Simulation summary

With r²SCAN+rVV10, we obtain for rhombohedral CoAlTe$_{3}$ (space group R3m) a shear modulus of 24 GPa and a Young's modulus of 60 GPa.

Calculations on cubic Ag$_{2}$Zn$_{2}$F$_{7}$ (space group Fd-3m) with r2SCAN meta-GGA yield a shear modulus of 24.7 GPa, a Young's modulus of 68.4 GPa, a Poisson ratio of 0.39, a density of 5.71 g/cm³, a hydrostatic bulk modulus of 100 GPa and a universal anisotropy index of 0.00.

Calculations on tetragonal PrCo2As2 (praseodymium cobalt arsenide) (space group I4/mmm, no. 139) with r2SCAN meta-GGA yield a shear modulus of 64 GPa and a Young's modulus of 161 GPa.

Calculations on NbRhSb (space group Pnma) with r2SCAN meta-GGA yield a shear modulus of 64 GPa and a Young's modulus of 171 GPa.

With r²SCAN+rVV10, we obtain for monoclinic rhodium(V) fluoride (space group C2/c) a shear modulus of 17.7 GPa, a Young's modulus of 43.5 GPa, a Poisson ratio of 0.23, a density of 4.43 g/cm³, a hydrostatic bulk modulus of 22.8 GPa and a universal anisotropy index of 2.1. In experiments on RhF5 (P21/c), the density is 3.95 g/cm³.

With r2SCAN meta-GGA, we obtain for tetragonal LaPd$_{5}$Hg$_{2}$ (space group I4/mmm) a shear modulus of 33 GPa and a Young's modulus of 90 GPa.

Calculations on tetragonal TaMo$_{2}$ (space group P4/mmm) with r2SCAN meta-GGA yield a shear modulus of 107 GPa, a Young's modulus of 281 GPa, a Poisson ratio of 0.32, a density of 12.7 g/cm³, a hydrostatic bulk modulus of 253 GPa and a universal anisotropy index of 0.32.

With r2SCAN meta-GGA, we obtain for trigonal NbCrGaC (space group P-3m1) a shear modulus of 100 GPa, a Young's modulus of 248 GPa, a Poisson ratio of 0.24, a density of 7.02 g/cm³, a hydrostatic bulk modulus of 156 GPa and a universal anisotropy index of 0.13.

With r2SCAN meta-GGA, we obtain for hexagonal Y$_{3}$Ru$_{3}$Ge$_{2}$Si (space group P-62m) a shear modulus of 75.7 GPa, a Young's modulus of 191 GPa, a Poisson ratio of 0.26, a density of 7.61 g/cm³, a hydrostatic bulk modulus of 135 GPa and a universal anisotropy index of 0.28.

With r2SCAN meta-GGA, we obtain for YSc4Ni5 (space group P4/mmm) a shear modulus of 47.0 GPa, a Young's modulus of 124 GPa, a Poisson ratio of 0.31, a density of 5.75 g/cm³, a hydrostatic bulk modulus of 110 GPa and a universal anisotropy index of 0.06.

With r²SCAN+rVV10, we obtain for K2TlGdI6 (space group C2) a shear modulus of 3.6 GPa, a Young's modulus of 9.6 GPa, a Poisson ratio of 0.33, a density of 4.35 g/cm³, a hydrostatic bulk modulus of 8.7 GPa and a universal anisotropy index of 1.9.

Calculations on hexagonal Sm$_{3}$NiGaS$_{7}$ (space group P6$_{3}$) with r2SCAN meta-GGA yield a shear modulus of 34.8 GPa, a Young's modulus of 88.7 GPa, a Poisson ratio of 0.27, a density of 5.25 g/cm³, a hydrostatic bulk modulus of 65.3 GPa and a universal anisotropy index of 0.18.

Calculations on orthorhombic zirconium(IV) oxide (space group Pnma) with r2SCAN meta-GGA yield a shear modulus of 87.1 GPa, a Young's modulus of 223 GPa, a Poisson ratio of 0.28, a density of 5.71 g/cm³, a hydrostatic bulk modulus of 168 GPa and a universal anisotropy index of 0.53. Experiment gives ZrO2 (Pnma) a bulk modulus of 332 GPa (cotunnite, high-pressure phase). Experiment gives ZrO2 (monoclinic, P21/c) a shear modulus of 96.3 GPa (polycrystal, 298 K). Experiment gives ZrO2 (phase not stated) a Young's modulus of 210 GPa (approximate), a Poisson's ratio of 0.31 (ceramic, sintered) and a density of 5.8 g/cm³ (ceramic, 298 K).

Calculations on Mg2Ir6B (space group Fm-3m) with r2SCAN meta-GGA yield a shear modulus of 109 GPa, a Young's modulus of 286 GPa, a Poisson ratio of 0.31, a density of 16 g/cm³, a hydrostatic bulk modulus of 253 GPa and a universal anisotropy index of 0.03.

With r2SCAN meta-GGA, we obtain for monoclinic LaCu$_{2}$In$_{2}$ (space group C2/m) a shear modulus of 22.1 GPa, a Young's modulus of 60.2 GPa, a Poisson ratio of 0.37, a density of 7.61 g/cm³, a hydrostatic bulk modulus of 73.6 GPa and a universal anisotropy index of 6.0.

With r2SCAN meta-GGA, we obtain for tetragonal AgInGe$_{2}$As$_{4}$ (space group I-4) a shear modulus of 31 GPa and a Young's modulus of 80 GPa.

With r2SCAN meta-GGA, we obtain for monoclinic Y$_{5}$Sc (space group Cm) a shear modulus of 28.6 GPa, a Young's modulus of 70.0 GPa, a Poisson ratio of 0.23, a density of 4.20 g/cm³, a hydrostatic bulk modulus of 42.5 GPa and a universal anisotropy index of 0.06.

Calculations on BaAg2Cl6 (space group Immm) with r²SCAN+rVV10 yield a shear modulus of 11.5 GPa, a Young's modulus of 31.4 GPa, a Poisson ratio of 0.37, a density of 4.01 g/cm³, a hydrostatic bulk modulus of 38.0 GPa and a universal anisotropy index of 1.5.

With r2SCAN meta-GGA, we obtain for tetragonal chromium(III) nitride (space group I4/m) a shear modulus of 33.4 GPa, a Young's modulus of 88.9 GPa, a Poisson ratio of 0.33, a density of 4.60 g/cm³, a hydrostatic bulk modulus of 86.2 GPa and a universal anisotropy index of 3.1. In the lab, CrN (Fm-3m) shows a Young's modulus of 400 GPa (298 K) and a Poisson's ratio of 0.22 (film). In the lab, CrN (Pnma) shows a bulk modulus of 262 GPa (powder, 295 K, synchrotron XRD in a diamond-anvil cell). In the lab, CrN (fcc, Fm-3m) shows a density of 6.14 g/cm³.

With r2SCAN meta-GGA, we obtain for Ta5Ge3 (space group I4/mcm) a shear modulus of 119 GPa and a Young's modulus of 301 GPa.

Calculations on BaCuZnGa2 (space group I-4m2) with r2SCAN meta-GGA yield a shear modulus of 20.2 GPa, a Young's modulus of 53.9 GPa, a Poisson ratio of 0.33, a density of 6.33 g/cm³, a hydrostatic bulk modulus of 52.7 GPa and a universal anisotropy index of 1.6.

With r2SCAN meta-GGA, we obtain for monoclinic NaYMgWO$_{6}$ (space group P2$_{1}$) a shear modulus of 77.6 GPa, a Young's modulus of 197 GPa, a Poisson ratio of 0.27, a density of 6.05 g/cm³, a hydrostatic bulk modulus of 141 GPa and a universal anisotropy index of 0.02.

Calculations on tetragonal La$_{2}$NiIn$_{8}$ (space group P4/mmm) with r2SCAN meta-GGA yield a shear modulus of 30.8 GPa, a Young's modulus of 79.2 GPa, a Poisson ratio of 0.28, a density of 7.61 g/cm³, a hydrostatic bulk modulus of 61.3 GPa and a universal anisotropy index of 0.17.

With r2SCAN meta-GGA, we obtain for rhombohedral ordered W$_{0.75}$Mo$_{0.25}$ (space group R-3m) a shear modulus of 153 GPa, a Young's modulus of 393 GPa, a Poisson ratio of 0.29, a density of 17 g/cm³, a hydrostatic bulk modulus of 309 GPa and a universal anisotropy index of 0.06.